Computed values

[r2SCAN+rVV10] SnSe2 on GeS: interlayer adhesion energy = 16.1 meV/Å^2, interlayer distance = 3.29 Å, interface dipole = 0.126 eV
[r2SCAN] RuLa₅Si₂ (Pbam): position of the reflectivity dip = 480 nm, reflectance at the dip minimum = 49 %
[r2SCAN] Au₂RhBa₆S (R3): ωp = 1.66 eV, rms band velocity at the Fermi level = 2.44 ×10⁵ m/s, interconnect figure of merit ρλ = 46.3 ×10⁻¹⁶ Ω m², lowest free-carrier plasma energy = 1.54 eV, plasma frequency along the direction where it is highest = 1.87 eV, electrical resistivity times electron mean free path (ρ·λ) for transport along the best axis = 39.7 ×10⁻¹⁶ Ω m²
[r2SCAN] CDO-type zeolite SiO₂ (Cmcm): energy above the convex hull = 36 meV atom⁻¹, cohesive energy = 6.43 eV atom⁻¹, mass per unit volume = 1.81 g/cm3 [measured: SiO2 (amorphous, fused quartz fiber): density = 2.2 g/cm³; SiO2 (phase not stated): cohesive energy = 1861.3 kJ/mol (atomization enthalpy from thermochemical formation enthalpies)]
[HISS] Ir₂SrAs₂ (I4/mmm): B0 = 104 GPa
[r2SCAN, from the Fermi surface] NbHfC₂ (R3̄m): mean plasma frequency = 5.84 eV
[HSE06] Cu₂CdMgTe₄ (I4̄m2): calculated bandgap = 0.00 eV
[r2SCAN] HfS₂ (P2₁/m), T = 300 K: heat-carrier mean free path (median) = 60 nm, median vg of heat-carrying phonons = 2.4 km s⁻¹, κ-weighted median phonon relaxation time = 22 ps
[r2SCAN with HSE06 band edges] cubic TiSrO₃ (Pm3̄m), Pm at the Sr position, Δμ at the growth limit of lowest defect ΔHf (remark: further charges may be stable; The perfect crystal gains by a distortion that a defect or a carrier set off in another calculation, so it is probably unstable at 0 K, and these numbers are for the undistorted form): E_form at the VBM (q = +1) = -3.39 eV, E_form at the VBM (q = 0) = -0.06 eV
[r2SCAN] GaFeY₂ (P4/mmm): Fermi-level DOS projected onto Y 4d orbitals (per eV per Y atom) = 0.59, Fermi-level DOS projected onto Fe 3d orbitals (per eV per Fe atom) = 1.33, Fermi-level DOS projected onto Ga 4s orbitals (per eV per Ga atom) = 0.022, Fermi-level DOS projected onto Ga 4p orbitals (per eV per Ga atom) = 0.39
[r2SCAN with spin–orbit coupling] BiPbCsCl₆ (P312): r2SCAN band gap with spin-orbit coupling = 3.05 eV
[r2SCAN] Hf2AgAu3 (P4mm): C11 = 172 GPa, C12 = 169 GPa, C13 = 121 GPa, C33 = 268 GPa, C44 = 62.2 GPa, C66 = 109 GPa
[r2SCAN] RhSc₂GeSi (C2/m): Im ε_inter at ħω = 3 eV = 14, Im ε_inter at ħω = 5 eV = 9.9
[r2SCAN with the coupling to phonons] AlRh₄Sc₃ (R3̄m): Sommerfeld coefficient γ (r2SCAN, SOC-corrected where applicable) = 3.24 mJ/(mol K²)
[LDA] SnPbSSe (R3m), +2.4% equibiaxial strain in (0001) (remark: without LO-TO splitting): top zone-centre optical mode = 222 cm⁻¹
[AM05] AgAlTe2 (I-42d), +1.6% biaxial strain in the (110) plane: atomic volume = 30.8 A^3/atom [measured: unstrained AgAlTe2 (I-42d): volume = 29.31 Å³/atom (diffraction)]
[optB86b-vdW] Cs2Cd2SSe2 (C2/m) (remark: doubtful): hole conductivity effective mass (directional harmonic mean) = 0.694 m0
[HSE06] Cu₂La₂O₂TeS (P4mm), N at the S position (remark: further charges may be stable): (0/-) defect level above the top of the valence band = 0.43 eV, (0/-) defect level below the bottom of the conduction band = 1.88 eV
[r2SCAN] Ru3RhGa4 (Pmmm): B0 = 223 GPa
[r2SCAN] Yb2Au3In5 (Cmc21): density of electronic states at εF = 0.62 per eV per atom
[r2SCAN] YbRuIrGe2 (I-4m2): Yb magnetic moment = 0.25 μB
[r2SCAN] AlGaTl₂Te₄ (I4̄2m): atomic volume = 31.9 A^3/atom
[r2SCAN+rVV10] amorphous Si83Ca17 oxide (remark: a learned potential made the glass): constant-volume specific heat (harmonic approximation, 100 K) = 0.275 kJ/(kg K), constant-volume specific heat (harmonic approximation, 150 K) = 0.425 kJ/(kg K), constant-volume specific heat (harmonic approximation, 200 K) = 0.547 kJ/(kg K), constant-volume specific heat (harmonic approximation, 250 K) = 0.649 kJ/(kg K), constant-volume specific heat (harmonic approximation, 300 K) = 0.733 kJ/(kg K), constant-volume specific heat (harmonic approximation, 400 K) = 0.860 kJ/(kg K)
[r2SCAN+rVV10] hexagonal niobium nitride (101̄0)/monoclinic Ag₂SiS₃ (001) interface: shortest interfacial contact distance = 2.29 Å, interface dipole = -0.08 eV